Zn(OH)2 in P-3m1; r2SCAN+rVV10; volume per atom 7.9 Å3/atom [measured: Zn(OH)2 (P212121): volume 10.65 Å³/atom (5 K, diffraction)]
ZrSn3Se8 in P-3m1, #164, biaxially strained by -0.75% in the (0001) plane; PBE0@PBE; theoretical lowest direct bandgap 2.086 eV
Sn3Sb2Te3 in P4/mmm, #123; r2SCAN; volume per atom 31.3 Å3/atom
WC-type TaC; r2SCAN; theoretical band gap 0.00 eV
ordered Sn0.5Ge0.5Se in Pmc21, #26, 2D sheet, 1L nanosheet; rVV10; energy of cleavage 0.52 J m-2
RbGaF4 in Pmmn, #59; r2SCAN; ρ_calc 4.37 g/cm3; E_compound − E_competing phases -19 meV per atom; cohesive energy 4.21 eV per atom
B2 CoAl in Pm-3m, -0.5% biaxial strain in the (001) plane; EAM (force field); elastic strain energy 0.075 meV per atom; mean in-plane normal stress in the tension-positive convention -0.157 GPa
Th2PtC2 in I4/mmm; PBE; formation enthalpy -0.59 eV per atom
NaB2P2 in P-3m1, #164; r2SCAN; CIELAB a* − b* -9
PoSeS in P3m1; r2SCAN+rVV10; volume per atom 27.7 Å3/atom
SrAl2Si4 in Cmc21, no spin; r2SCAN+D3; formation enthalpy -0.18 eV per atom
CsRb(N3)2 in P4/mcc; r2SCAN; net spin moment 0.00 μ_B/atom